At the a hybrid's calculation of manganese's light (HSE06 ΔSCF on r²SCAN+U's structure, scaled to measurement) level, double perovskite Ba₂MgO₆Te shows a photon energy of Mn(II) emission of 2.227 eV.
According to r²SCAN, Ti2AuIn (P4/mmm) has a magnon bandwidth W of 473 meV.